Simulation summary

Compound	Space group	System	measured	Functional	Remark	Result
Y$_{2}$Ni$_{5}$Zn$_{5}$	Pmmm	-	-	r²SCAN	-	mean Bader charge on yttrium atoms 1.72 e; mean Bader charge on nickel atoms -0.51 e; mean Bader charge on zinc atoms -0.17 e
BaRh$_{2}$GeP	I4mm	(001) slab, half a layer of Ba termination above P and, on the other side, half a layer of Ba termination above Ge	-	r²SCAN	-	γ$_{avg}$ 0.72 J/m^2; tensile surface stress averaged over both faces and all in-plane directions 0.6 N/m
Cd4Al6O12Te	I-43m	-	-	r²SCAN	-	elastic constant C$_{11}$ 140 GPa; elastic constant C$_{12}$ 90.4 GPa; elastic constant C$_{44}$ 41.4 GPa
MgVO$_{3}$	Cmcm	-	-	r2SCAN+U	-	V quadrupolar coupling magnitude 9.83 MHz; maximum vanadium nuclear quadrupole resonance (NQR) frequency 2.11 MHz
BaPt$_{2}$Ga	P6$_{3}$/mmc	-	-	r²SCAN	-	Fermi-level DOS including spin-orbit effects 0.42 per eV per atom
PbFCl-type EuOCl	P4/nmm	N substituting for O, 1 in 8	-	HSE06	-	density of electronic states g(E) within roughly 0.4 eV on either side of the Fermi level 0.000 states/eV per atom; net spin magnetic moment per cell 47 μB; maximum local spin moment 5.966 μB
AgH3NBr	P21/m	-	a = 4.193, b = 5.873, c = 6.757 Å (100 K, X-ray diffraction, on the paper's own axes)	r²SCAN	-	cell parameter a 4.240 Å; b 5.893 Å; unit cell dimension c 6.822 Å
MgAg2	Cmcm	-	-	r²SCAN	-	reflectance trough wavelength 410 nm; reflectance at the dip 53 %
Bi$_{3}$V$_{3}$O$_{11}$	R$\bar{3}$	(10$\bar{1}$1) slab	-	r²SCAN	perhaps lowered by a distortion	surface formation energy 0.59 J/m^2
InGa$_{4}$AlSb$_{6}$	P3m1	-	-	AM05	-	E$_{form}$ -0.11 eV per atom
wurtzite beryllium monoxide	P6$_{3}$mc	biaxial ε$_{∥}$ = +1.5%, (11$\bar{2}$0) plane	unstrained BeO (wurtzite, P63mc): band gap = 10.5 eV (approximate value)	PBE0	-	calculated min. direct gap 9.969 eV
MgZnIn$_{4}$O$_{8}$	F$\bar{4}$3m	uniaxially strained by -0.75% along [111]	-	HSE06	-	calculated VBM–CBM gap 3.23 eV
Re$_{3}$Se$_{7}$Br$_{7}$	P31c	As$_{Se}$	-	r2SCAN+rVV10, against HSE06's band edges	-	depth of the defect's deepest level from the nearer band edge 0.73 eV; donor level below the CBM 1.83 eV; acceptor ionisation energy (E$_{A}$ − E$_{V}$) 0.73 eV; classical energy barrier to non-radiative capture at the defect 1.81 eV; acceptor PL peak energy 1.19 eV
Sc$_{3}$AgGa$_{12}$	P4/mmm	-	-	r²SCAN	-	volume-normalized absorption cross section of a small nanosphere in water (400–700 nm) 8.9 μm²/μm³; volume-normalized absorption cross section of a small nanosphere in water (700–1350 nm) 2.4 μm²/μm³
PtPbBiO6	P312	-	-	HSE03	-	calculated VBM–CBM gap 0.00 eV
Li$_{2}$CaCeS$_{4}$	P2/m	-	-	r2SCAN shifted to the HSE06 gap	-	n(589 nm) at 52° from the a axis 2.49; refractive index along the b axis at 589 nm 2.64; 589 nm refractive index for polarization 32° off the c-axis 2.74
CaMnF$_{6}$	R$\bar{3}$m	cell parameters taken from SrMnF$_{6}$	-	HSE06	-	magnetic moment per atom 0.38 μB per atom
Na$_{2}$S·5H$_{2}$O	Cmcm	-	-	r2SCAN+rVV10	-	elastic constant C$_{44}$ 11.3 GPa; elastic constant C$_{55}$ 16.9 GPa; elastic constant C$_{66}$ 6.2 GPa
Ba$_{2}$IrO$_{4}$	I4/mmm	under +1.2% shear between [100] and [001]	-	r²SCAN	-	wavenumber of the lowest-lying optical phonon at the Brillouin zone centre (negative if imaginary) 95.86 1/cm
CaScPu$_{2}$O$_{8}$	P2	-	-	r2SCAN+U	-	magnetization 0.35 T
tin(II) oxide	Pmn2$_{1}$	V$_{O}$, at the defect's most favorable μ limit	-	r2SCAN+rVV10 with HSE06 band edges	further charges may be stable	formation energy with the Fermi level at midgap 1.17 eV
α-FeSO$_{3}$·3H$_{2}$O	-	-	-	r2SCAN+U+rVV10	-	maximum local spin magnetic moment μ$_{spin}$ within a sphere 3.46 μB; average spin splitting within 1 eV below the valence band maximum 0.008 eV; average spin splitting within 1 eV above the conduction band minimum 0.005 eV; ΔE (lowest non-altermagnetic order minus lowest altermagnetic order) 0.0 meV per magnetic atom
Li2CdGeO4	Pmn21	at 600 K	-	r²SCAN	-	median velocity of phonons carrying heat along the worst-conducting direction 1.8 km s⁻¹; median lifetime of heat-carrying phonons along the direction of lowest thermal conductivity 10 ps
Nb$_{2}$Mo$_{3}$	R$\bar{3}$m	-	-	PET-OMAD-S (machine-learned potential)	-	wavenumber of the lowest-lying optical phonon at the Brillouin zone centre (negative if imaginary) 187.9 1/cm